{"formula": "Ba3FeSn2O9", "sg": "P-3m1", "case": "at 2.5 GPa", "xc": "PBEsol+SOC", "remark": "doubtful: the smearing may have much effect on the result", "largest spin moment on one atom [μB]": 3.194}
{"formula": "Ti3Ge", "sg": "Pmmn", "xc": "r²SCAN", "energy of formation [eV/atom]": -0.4}
{"formula": "GaPSeS3", "sg": "P1", "xc": "r²SCAN", "elastic constant (C11) [GPa]": 49.5, "elastic constant (C12) [GPa]": 1.5, "elastic constant (C13) [GPa]": 25.1, "elastic constant (C22) [GPa]": 43.6, "elastic constant (C23) [GPa]": 24.0, "elastic constant (C33) [GPa]": 46.5}
{"formula": "stishovite (SiO2)", "sg": "P4_2/mnm", "xc": "r²SCAN", "field gradient Vzz (Si) [×10²¹ V/m²]": 1.88, "field gradient's asymmetry (Si)": 0.54, "field gradient Vzz (O) [×10²¹ V/m²]": -11.2, "field gradient's asymmetry (O)": 0.16, "quadrupole coupling size (O) [MHz]": 6.94, "highest NQR line (O) [MHz]": 2.07, "measured": "SiO2 (P41212): field gradient asymmetry 0.125 (for O), quadrupole coupling 5.3 MHz (for O, for ¹⁷O)"}
{"formula": "1T-PdSe2", "case": "at 2 GPa", "xc": "vdW-DF-C09", "density of states within about 0.2 eV of the Fermi level [states/eV per atom]": 0.426, "mean Fermi velocity [10⁵ m/s]": 5.888}
{"formula": "InAlTe2", "sg": "I-42d", "xc": "mBJ+SOC", "calculated band gap [eV]": 1.6}
{"formula": "CaTiAs2", "sg": "R-3m", "xc": "r²SCAN", "net moment [μB/atom]": 0.0}
{"formula": "SrCaSi", "sg": "Pnma", "case": "P on Si's site", "xc": "HSE", "remark": "further charges may be stable", "transition level above valence band (+1/0) [eV]": 0.86, "transition level below conduction band (+1/0) [eV]": 0.00}
{"formula": "ordered Si0.5Ge0.5Cl2", "sg": "Pmn2_1", "case": "(100) in-plane biaxial strain of +1%", "xc": "r²SCAN+D3(BJ)", "lowest optical phonon at the zone centre (negative if imaginary) [cm⁻¹]": 11.90}
{"formula": "CsTaS3", "sg": "Pnma", "xc": "r²SCAN+SOC", "valence spin splitting [meV]": 0.00, "valence spin splitting coefficient α [eV Å]": 0.00, "conduction spin splitting [meV]": 0.00, "conduction spin splitting coefficient α [eV Å]": 0.00}
{"formula": "cubic NdTe(100)/tetragonal KN3(001) junction", "xc": "r²SCAN+rVV10", "remark": "this method failed a lab check: work of separation", "work of separation [J/m²]": 0.448}
{"formula": "NbV2Sn", "sg": "P4/mmm", "xc": "r²SCAN", "mean Bader basin volume (Nb) [Å³]": 17.9, "mean Bader basin volume (V) [Å³]": 13.5, "mean Bader basin volume (Sn) [Å³]": 23.0}
{"formula": "Al2HfO5 glass", "case": "interstitial carbon, average over sites", "xc": "HSE", "remark": "this method missed its lab check; a learned potential made the glass", "vertical level above valence band (charge -1 to 0) [eV]": 1.76, "vertical level below conduction band (charge -1 to 0) [eV]": 3.97, "vertical level above valence band (charge -1 to -2) [eV]": 5.21, "vertical level below conduction band (charge -1 to -2) [eV]": 0.52, "vertical level above valence band (charge -2 to -1) [eV]": 2.08, "vertical level below conduction band (charge -2 to -1) [eV]": 3.65}
{"formula": "NaTl3VCl6", "sg": "R-3m", "xc": "r²SCAN+U+rVV10", "energy above hull [meV/atom]": 68, "density [g/cm³]": 4.69, "formation energy with spin-orbit coupling [eV/atom]": -1.347}
{"formula": "ScMgPd14", "sg": "P4/mmm", "xc": "r²SCAN", "plasma frequency [eV]": 4.39, "rms Fermi velocity [×10⁵ m/s]": 3.43, "resistivity times mean free path [×10⁻¹⁶ Ω m²]": 10.5, "lowest plasma frequency [eV]": 3.80, "highest plasma frequency [eV]": 4.66, "resistivity times mean free path along best axis [×10⁻¹⁶ Ω m²]": 9.64}
{"formula": "Ba2Ti6O11N2", "sg": "Cm", "xc": "r²SCAN", "remark": "signs depend on the cell's orientation", "second-harmonic coefficient (d32) [pm/V]": 5.50, "second-harmonic coefficient (d11) [pm/V]": 1.93, "second-harmonic coefficient (d31) [pm/V]": 1.51, "second-harmonic coefficient (d33) [pm/V]": 1.12, "second-harmonic coefficient (d13) [pm/V]": 0.70, "second-harmonic coefficient (d12) [pm/V]": 0.01}